Simulation summary

CsMn4As3 [P4/mmm]
functional: r²SCAN
E_form: -0.59 eV atom⁻¹

MoPt2 [Immm]
functional: PET-OMat-S (machine-learned potential)
volume per atom: 15.4 Å^3/atom
experimental value: volume 15.06 Å³/atom (diffraction)

BiScO3 [R3c]
functional: r2SCAN, of the electrons alone, at long wavelengths
refractive index (RI): 2.330
optical anisotropy Δn: 0.070

SrCa(O2)2 [I-42d]
functional: HSE06
volume per atom: 13.8 Å^3/atom

Tl2C2O4 [P2_1/c]
functional: r2SCAN+rVV10
remark: without LO-TO splitting
highest optical phonon frequency at Γ: 1586 cm⁻¹

KNa3H4 [Pm-3m]
functional: rev-vdW-DF2
net magnetization: 0.00 μB per atom

Sr2CdAs2 [Pmmn]
functional: a calculation of effective masses (r2SCAN on HSE06's structure, without spin-orbit coupling)
average effective mass of holes: 0.27 m0
conduction-band density of states effective mass: 0.44 m0
minimum directional electron effective mass: 0.12 m0
electron effective mass in the heaviest direction: 1.05 m0
interband spacing to the next-higher band at the electron band edge: 0.26 eV
DOS effective mass m_d* for holes: 0.43 m0

Rb2CuTaSe4 [Fddd]
functional: r2SCAN+rVV10
ρ: 5.02 g/cm^3
cohesive energy per atom: 4.23 eV atom⁻¹